DFT results

Within DFT-r2SCAN, AlGeTe₃ in P3̄1m, no. 162 is found to have a formation energy per atom of -0.30 eV per atom.
Within r2SCAN+U, SrFeIrO₅ in P1̄, no. 2 is found to have a C45 of 17.2 GPa, a C46 of 11.3 GPa and a C56 of 13.5 GPa.
interstitial H at the NiGe(101)/Ge(111) interface (1.79 x 10^14 cm^-2) was studied in DFT-HSE06 (remark: an idealized interface; the same calculation in r2SCAN failed its lab check), where its ΦBn equals 0.62 eV and its barrier height for hole injection from the contact equals 0.13 eV.
Ca₃Ta₂O₈ in C2/c, no. 15 was studied in DFT-r2SCAN, where its G-modulus equals 39.5 GPa, its E equals 106 GPa, its Poisson's ratio equals 0.34, its crystallographic density Dx equals 5.55 g/cm³, its incompressibility K equals 109 GPa and its elastic anisotropy index Aᵁ equals 1.7.
Within WC, NaMgSb in F4̄3m, no. 216 is found to have a volume of 27.8 Å^3/atom. Experimentally, NaMgSb (P4/nmm) has a volume of 27.57 Å³/atom (diffraction).
La5Sn13 in Immm was studied in DFT-r2SCAN, where its computed E_gap equals 0.00 eV.
Within PBEsol, for the best-conducting or the mean polarisation, Ag₂BiCuSe₄ in I4̄, no. 82 (wavelength: 633, thickness: 10) (remark: above a zero of ε1 at 0.95 eV that is too damped to count) is found to have a lowest plasmon energy for the electric field along the most conductive direction or averaged over directions of 14.44 eV.
Sn₆GeSi₅ in P3m1, no. 156 was studied in GFN1-xTB (tight binding), where its elastic constant C44 equals 16.10 GPa, its Poisson's ratio (Hill) equals 0.338, its Vickers hardness (empirical model) equals 3.217 GPa, its polycrystalline longitudinal elastic wave velocity vl equals 4.337 km/s, its aggregate shear-wave velocity VS equals 2.143 km/s and its θD from the mean sound velocity equals 237.0 K.
Al2(PO4)(OH)3 in C2/m was studied in DFT-r2SCAN, where its mean Bader charge on aluminum atoms equals 2.61 e, its mean Bader charge on hydrogen atoms equals 0.63 e, its mean Bader charge on phosphorus atoms equals 3.93 e and its mean Bader charge on oxygen atoms equals -1.58 e.
C₃H₆S in P2₁/c, no. 14 was studied in rVV10 (remark: doubtful), where its volume equals 9.8 Å^3/atom.
Within r2SCAN+rVV10, Ba₃GaO in Pnma, no. 62 is found to have a mean Bader charge on barium atoms of 1.11 e, a mean Bader charge on gallium atoms of -1.86 e and a mean Bader charge on oxygen atoms of -1.49 e.
Cl on S's site in Zn4(P2S6)3 in C2/m (site 8j at 0.08 0.35 0.34, in the growth that favours it most) was studied in r2SCAN+rVV10 with HSE06 band edges, where its E_f(q = +1, EF = E_VBM) equals -0.15 eV, its E_f(q = 0, EF = E_VBM) equals 1.34 eV and its E_f(q = -1, EF = E_VBM) equals 2.92 eV.